1. tetragonal ordered Al0.5Ga0.5As in P4/mmm: PBE+D3(BJ) electronic DOS in a window of about ±0.2 eV centered on the Fermi energy 0.527 states/eV per atom
2. RhNiAl2 in P4/mmm: DFT (PBEsol) electronic DOS in a window of about ±0.2 eV centered on the Fermi energy 0.419 states/eV per atom, average Fermi velocity 4.629 10⁵ m/s, G_Hill 85.96 GPa, Hill-averaged Young's modulus 224.2 GPa, elastic stiffness c11 266.7 GPa, elastic stiffness c12 146.6 GPa
3. trigonal AgNi in P-3m1, same cell size and shape as RuNi: DFT-LDA electronic DOS in a window of about ±0.2 eV centered on the Fermi energy 1.013 states/eV per atom, average Fermi velocity 2.608 10⁵ m/s, near-EF spin polarization -59.63 %, largest atomic spin magnetic moment 0.463 μB
4. trigonal TiAgGa2 in P3m1: optB88-vdW electronic DOS in a window of about ±0.2 eV centered on the Fermi energy 0.813 states/eV per atom
5. tetragonal ordered Hf0.5Zr0.5B in P4/mmm: optB88-vdW electronic DOS in a window of about ±0.2 eV centered on the Fermi energy 0.578 states/eV per atom, average Fermi velocity 6.406 10⁵ m/s
6. alpha-Sn in Fd-3m, -2.4% uniaxial strain along [110]: DFT (PBEsol) electronic DOS in a window of about ±0.2 eV centered on the Fermi energy 0.068 states/eV per atom, G_Hill 22.26 GPa, Hill-averaged Young's modulus 57.31 GPa, ΔE vs. the undeformed cell 3.434 meV/atom, tension-positive uniaxial stress -1.423 GPa, isotropic Poisson ratio (VRH) 0.287 [measured: unstrained Sn (I41/amd): shear modulus = 18 GPa, Poisson's ratio = 0.33 (293 K, annealed); unstrained Sn (β (tetragonal), I41/amd): Young's modulus = 44 GPa]
7. fcc Ba: DFT (r2SCAN) electronic DOS in a window of about ±0.2 eV centered on the Fermi energy 1.475 states/eV per atom, average Fermi velocity 2.172 10⁵ m/s, intraband plasma frequency ωp (isotropic average) 1.947 eV, mean ρ0 × λ over crystal directions 39.65 10⁻¹⁶ Ω m²
8. Ga2PAs in R-3m: DFT (r2SCAN) electronic DOS in a window of about ±0.2 eV centered on the Fermi energy 0.458 states/eV per atom, average Fermi velocity 8.052 10⁵ m/s